DFT results

Within DFT (r2SCAN), MgTi2Se4 (magnesium titanium selenide) (C2/m) is found to have a resistivity × MFP, worst axis of 154 ×10⁻¹⁶ Ω m² and a current spin polarisation P of 100 %.
As1 Cl5 (C2/m) (at 2 GPa) was studied in TASK, where its m_e* equals 0.60 m_e.
Cr3Rh2O12 (R-3) was studied in r²SCAN+U, where its magnetization M equals 0.0 μB per atom.
Co3Al2Si3 (cobalt aluminum silicide) (P-1) was studied in DFT (r2SCAN), where its PDOS(E_F) of cobalt 3d orbitals per eV per atom of Co equals 0.49, its PDOS(E_F) of aluminum 3p orbitals per eV per atom of Al equals 0.10 and its PDOS(E_F) of silicon 3p orbitals per eV per atom of Si equals 0.12.
Ti3Nb3Ge2 (R32) was studied in DFT (r2SCAN), where its mean atomic volume equals 17 Å³ per atom.
intermetallic BaMg3In2 (P6_3/mmc) was studied in DFT (r2SCAN), where its Ba 5p orbital occupancy per atom equals 6.0, its DOS-weighted average of E − E_F over occupied Ba 5p states equals -13.85 eV, its In 5s orbital occupancy per atom equals 1.7, its DOS-weighted average of E − E_F over occupied In 5s states equals -5.41 eV, its In 5p orbital occupancy per atom equals 3.4 and its DOS-weighted average of E − E_F over occupied In 5p states equals -1.71 eV.
Sn2GeSi (P-4m2) (-1% biaxial strain in the (001) plane) was studied in PBEsol on HSE06 bands with spin–orbit coupling, where its spherically averaged electron mobility μ_n (300 K) equals 12620 cm² V⁻¹ s⁻¹, its average electron mobility in the strained plane at 300 K equals 11730 cm² V⁻¹ s⁻¹, its electron drift mobility at 300 K, perpendicular to the strain plane equals 14410 cm² V⁻¹ s⁻¹, its directionally averaged hole mobility at 300 K equals 3041 cm² V⁻¹ s⁻¹, its average hole drift mobility in the plane of strain at 300 K equals 3392 cm² V⁻¹ s⁻¹ and its hole mobility perpendicular to the strained plane at 300 K equals 2339 cm² V⁻¹ s⁻¹.
Fe1 Ni2 O6 Sb1 (R3) (600 K) was studied in r²SCAN+U, where its lattice component of thermal conductivity (κ_l) equals 6.3 W/(m K), its phonon thermal conductivity of the isotopically pure crystal equals 6.3 W/(m K), its lattice thermal conductivity at a grain size of 100 nm equals 4.4 W/(m K), its lattice contribution to the thermal diffusivity equals 1.7 mm²/s, its C_V per unit volume equals 3.66 MJ/(m³ K) and its anharmonic phonon linewidth as a percentage of phonon frequency (weighted by heat capacity) equals 3.0.
BaCu2SnSe4 (barium copper tin selenide) (I222) was studied in r²SCAN with spin–orbit coupling, where its SOC-corrected r2SCAN band gap equals 0.61 eV. In experiments on BaCu2SnSe4 (Ama2), the band gap is 1.8 eV.
Within hybrid DFT (HSE06), Ba3 Hf1 O9 Ti1 Zr1 (P3m1) (under biaxial strain of -1% in the (0001) plane) is found to have a softest optical mode frequency at q = 0 (negative if unstable) of 85.91 cm-1.
Within DFT (r2SCAN), intermetallic ZnIn4Ga5 (C2) is found to have an EFG V_zz (Zn) of 0.74 ×10²¹ V/m², a quadrupole asymmetry parameter for zinc of 0.68, a Zn quadrupolar coupling constant C_Q (absolute value) of 2.17 MHz and a frequency of the uppermost Zn NQR line of 0.605 MHz.
Mn7GaN2 (manganese gallium nitride) (P4/mmm) was studied in DFT (r2SCAN), where its imaginary dielectric function ε_2 (interband only) at 3 eV equals 14 and its imaginary dielectric function ε_2 (interband only) at 5 eV equals 8.2.
Within r²SCAN+rVV10, Ge1 Sc2 Se1 (R-3m) is found to have a calculated density of 4.85 g/cc, an E_compound − E_competing phases of 6 meV/atom, an atomization energy per atom of 5.24 eV/atom and a density of states at the Fermi level of 0.15 per eV per atom.
Within DFT (r2SCAN), intermetallic Ag5ZnGa2 (Immm) is found to have a DOS at the Fermi level of 0.28 per eV per atom.
Within r²SCAN+rVV10, Ga3 Ir3 Li3 Nb1 Ta2 (P3m1) is found to have a computed band gap of 0.9 eV.
Within r²SCAN+rVV10 shifted to the HSE06 gap, As1 I1 Sr1 Zn1 (R-3m) is found to have a computed absorption onset energy minus bandgap of 0.75 eV, a direct absorption edge (α = 10 μm⁻¹) of 2.62 eV, a direct optical absorption coefficient α at λ = 589 nm of 4.7 per μm and a limiting efficiency of a 0.5-micrometre-thick solar cell based on the direct absorption spectrum of 15.6 %.
RbPoS3 (P-1) was studied in r²SCAN+rVV10 shifted to the HSE06 gap, where its computed absorption onset energy minus bandgap equals 0.32 eV, its direct absorption edge (α = 10 μm⁻¹) equals 2.88 eV, its direct optical absorption coefficient α at λ = 589 nm equals 2.7 per μm and its limiting efficiency of a 0.5-micrometre-thick solar cell based on the direct absorption spectrum equals 19.7 %.
Within DFT (r2SCAN), BaAu (Cmcm) is found to have a nearest-neighbour Au–Au distance of 3.15 Å and a nearest-neighbour bond length d(Ba–Au) of 3.41 Å.
Within r²SCAN+rVV10, Nb2AlC(0001) [P6_3/mmc] on an AlN(0001)A [P6_3mc] substrate is found to have a shortest interfacial contact distance of 2.07 Å and an interface dipole (ID) of -0.270 eV.
C2H6BiN9OS (P-1) was studied in r²SCAN+rVV10, where its mean atomic volume equals 11 Å³ per atom. In the lab, C2H6BiN9OS (P-1) shows a volume of 11.77 Å³/atom (298 K, diffraction).
Within HSE06 with spin–orbit coupling, CuCd2GaS4 (copper cadmium gallium sulfide) (Cm) is found to have an intrinsic Seebeck coefficient at 600 K with DOS scattering of -936 uV/K and an intrinsic Seebeck coefficient at 900 K with DOS scattering of -620 uV/K.
Li2 O4 Si1 Sr1 (I-42m) (ion: Cu, by: interstitial, directions: 1) was studied in a search for hops corrected in HSE06 (with a learned potential, which alone relaxed some or all structures), where its copper interstitial migration energy along the most favorable pathway (HSE06) equals 0.99 eV.
A dilute Sn impurity in Pd (Fm-3m) was studied in DFT (r2SCAN) (remark: it replaces Pd), where its enthalpy of dissolution of the solute from its elemental form equals -2.09 eV, its ΔH_soln (at solute saturation) equals 0.09 eV and its misfit volume ΔV equals 3.4 Å³ per solute atom.
Within DFT (r2SCAN), intermetallic V3Cr2Pd (P4/mmm) is found to have a magnetic Curie temperature of 1370 K, a mean-field transition temperature T_MF of 2120 K, a Curie–Weiss θ of -3690 K and a width of the magnon spectrum of 772 meV.
Within DFT (r2SCAN), Li2GdYF8 (lithium gadolinium yttrium fluoride) (I-4) is found to have an enthalpy of formation of -4.0 eV/atom.
Within SevenNet-0 (machine-learned potential), intermetallic Co2FePb (Fm-3m) is found to have a longitudinal sound velocity v_l (polycrystalline) of 4.140 km/s, a speed of sound (shear waves, polycrystal) of 1.427 km/s and a Debye temperature (elastic) of 200.3 K.
Within hybrid DFT (HSE06), CaSnO3 (calcium tin oxide) (Cmcm) is found to have a mean atomic volume of 12 Å³ per atom. Experiment gives CaSnO3 (Pm-3m) a volume of 10.97 Å³/atom (diffraction).
Within G0W0@PBE, yellow-phase CsPbI3 (geometry: r2SCAN-rVV10) is found to have a computed smallest direct gap of 3.81 eV.
Within hybrid DFT (HSE06), Br1 H1 Hf1 S1 (R3m) is found to have a computed smallest direct gap of 3.32 eV, a computed band gap including spin-orbit coupling of 2.98 eV and a computed min. direct gap (incl. SOC) of 3.21 eV.
Within N12, HfTiWC2 (hafnium titanium tungsten carbide) (R3m) is found to have a mean atomic volume of 12 Å³ per atom.
Within r²SCAN+rVV10 shifted to the HSE06 gap, Fr2Cu2HfSe4 (C222) is found to have a direct absorption edge (α = 1 μm⁻¹) of 3.06 eV, a computed absorption onset energy minus bandgap of 0.32 eV, a direct absorption edge (α = 10 μm⁻¹) of 3.78 eV, a direct optical absorption coefficient α at λ = 589 nm of 0.00 per μm and a limiting efficiency of a 0.5-micrometre-thick solar cell based on the direct absorption spectrum of 3.5 %.
Within DFT (r2SCAN), Gd3BS6 (Cmc21) is found to have a Gd 5d orbital occupancy per atom of 1.7, a Gd 4f orbital occupancy per atom of 7.1, a gadolinium 4f band centre (filled states only, valence band top at zero) of -4.31 eV, a B 2p orbital occupancy per atom of 2.2, a S 3p orbital occupancy per atom of 4.6 and a sulfur 3p band centre (filled states only, valence band top at zero) of -2.18 eV.